Computed values

We ran HSE06 on Rb2GeSb2 (Ibam, No. 72) and found that its elastic Debye temperature is 132.2 K.
When La6Bi3PSe2 (C2/m, No. 12) is calculated with PBEsol, the elastic Debye temperature is 226.4 K.
When La6As3PSe2 (C2/m, No. 12) is calculated with r2SCAN, the elastic Debye temperature is 287.8 K.
We ran r2SCAN on AgCu2Al (P4/mmm, No. 123) and found that its elastic Debye temperature is 305.7 K.
When Ba2Ti3MnAs4O2 (Fmmm, No. 69) is calculated with r2SCAN (remark: doubtful), the elastic Debye temperature is 280.4 K.
We ran PBEsol on MgCdTe2 (P4/mmm, No. 123) and found that its elastic Debye temperature is 225.8 K.
When ZrPdIn2 (P4/mmm) is calculated with rev-vdW-DF2, the elastic Debye temperature is 270.0 K.
We ran PBEsol on KSeO2H (P2_1/m, No. 11) and found that its elastic Debye temperature is 242.5 K.
We ran PET-OMat-S (machine-learned potential) on NdCo2Cd (Pmma, No. 51) and found that its elastic Debye temperature is 269.4 K.
We ran PBEsol on Ti2CuPb (P4/mmm) and found that its elastic Debye temperature is 310.4 K.
We ran HSE06 on CaB2ZrS3O3 (P1) and found that its elastic Debye temperature is 424.8 K.
When Sn4Ge3PbSi2 (R3m, No. 160) is calculated with PET-OMAD-S (machine-learned potential), the elastic Debye temperature is 217.9 K.
We ran PBEsol on CaLaAsTe (R3m) and found that its elastic Debye temperature is 257.3 K.
When In4GaAl3Sb8 (P-4m2, No. 115) is calculated with PBEsol, the elastic Debye temperature is 228.4 K.
In the lab, PtBi (P63/mmc) shows a Debye temperature of 158 K (from the low-temperature heat capacity, on a single crystal). We ran r2SCAN on NiAs-type PtBi (P6_3/mmc, No. 194) and found that its elastic Debye temperature is 178.5 K.
When Zn2Cd2S2SeTe (C2, No. 5) (1:1 superlattice) is calculated with SevenNet-0 (machine-learned potential), the elastic Debye temperature is 196.6 K.
We ran PBEsol on Cd2Zn3Te5 (I-4m2) and found that its elastic Debye temperature is 193.8 K.